When delafossite CuGaO2 (space group R-3m) (+1.2% uniaxial strain along [0001]) is calculated with DFT (LDA), the volume is 10.8 Å3/atom. In experiments on unstrained CuGaO2 (R-3m), the volume is 11.32 Å³/atom (diffraction).
When Co<sub>2</sub>ThGe<sub>2</sub> (space group I4/mmm) (double counting: fixed, kelvin: 600) is calculated with PBEsol+DMFT at 600 K with a fixed double counting, the magnetic-ion PDOS normalized to the total DOS at the poorer DMFT gap edge (0 when the gap is absent or determined by a wide band) is 0.0 %.
When AlB<sub>2</sub> (space group P6/mmm) is calculated with PBEsol with the coupling to phonons, the Sommerfeld coefficient is 1.26 mJ/(mol K²).
When WGeSi (space group P4/nmm) is calculated with DFT (PBEsol), the wavenumber of the lowest-lying optical phonon at the Brillouin zone centre (negative if imaginary) is 124.9 cm-1, the phonon-induced electrical resistivity parallel to the basal plane at 300 K is 20.11 μΩ·cm, the 300 K lattice-scattering resistivity along c is 11.87 μΩ·cm, the electron-phonon coupling parameter is 0.114 and the electronic mean free path at T = 300 K is 26.78 nm.
When SrRuO3 (space group Imma) (double counting: following, kelvin: 600) is calculated with PBEsol+DMFT at 600 K with no U on the anions, the magnetic-ion PDOS normalized to the total DOS at the poorer DMFT gap edge (0 when the gap is absent or determined by a wide band) is 0.0 %.
We ran DFT (PBE) on Ga (space group Cmce) (+1% uniaxial strain along [100]) and found that its volume is 20.8 Å3/atom. When unstrained Ga (Cmce) is measured, the volume is 19.59 Å³/atom (diffraction).
When Cu3LaAl2O6 (space group C2/m) is calculated with SevenNet-l3i5 (machine-learned potential), the formation energy per atom is -2.04 eV per atom.
When V<sub>2</sub>O<sub>5</sub> (space group Cmcm) is calculated with r²SCAN+rVV10, the mass density is 3.94 g/cm3, the energy above the lowest-energy combination of other phases is 131 meV/atom and the cohesive energy per atom is 5.81 eV per atom. Measurements on V2O5 (Pmmn) find a density of 3.32 g/cm³ (293 K) and a cohesive energy of 5.6292 eV per atom (0 K).
We ran r²SCAN+rVV10 on Fe<sub>3</sub>OCl<sub>5</sub> (space group Cm) and found that its mass density is 3.36 g/cm3, its energy above the lowest-energy combination of other phases is 55 meV/atom, its cohesive energy per atom is 3.89 eV per atom and its electronic DOS g(E<sub>F</sub>) is 1.56 per eV per atom.
We ran DFT (r2SCAN) on Pd<sub>30</sub>Sc<sub>2</sub>Ca<sub>8</sub>Ge<sub>5</sub> (space group R-3m) and found that its magnetization M is 0.00 μB per atom.
We ran PW91 on half-Heusler HfNiSn (space group F-43m) and found that its volume is 19.0 Å3/atom. When it is measured, the volume is 18.76 Å³/atom (diffraction).
When Cu<sub>2</sub>SrO<sub>2</sub> (space group I4<sub>1</sub>/amd) is calculated with DFT (r2SCAN), the mass density is 5.62 g/cm3, the energy above the lowest-energy combination of other phases is 22 meV/atom and the cohesive energy per atom is 4.58 eV per atom. When it is measured, the density is 5.54 g/cm³ (single crystal, X-ray density, X-ray diffraction).
When Bi<sub>3</sub>Rh<sub>8</sub>Mg<sub>3</sub>Y<sub>2</sub> (space group Pm-3m) is calculated with DFT (r2SCAN), the volume is 17.5 Å3/atom.
When Li3Zn2Si2 (space group P3m1) is calculated with r²SCAN+rVV10, the formation energy per atom is -0.13 eV per atom.
We ran DFT (r2SCAN) on AlNaK<sub>2</sub>P<sub>2</sub> (space group Ibam) and found that its mass density is 2.09 g/cm3, its energy above the lowest-energy combination of other phases is -62 meV/atom and its cohesive energy per atom is 2.90 eV per atom. Experimentally, AlNaK2P2 (phase not stated) has a density of 2.1 g/cm³ (orthorhombic, X-ray density).
We ran HSE (33% exact exchange) defect energies in mass action on ZnS with 15% ZnSe, doped with 10^16.4 cm⁻³ Na, grown at 1000 °C with anion share 1 and 10^−1 bar of hydrogen, annealed at 500 °C (remark: hydrogen from H2 or its compound with the anion, whichever gives it the lower chemical potential) and found that its log10 of the free hole concentration p in cm⁻³ is 13.61.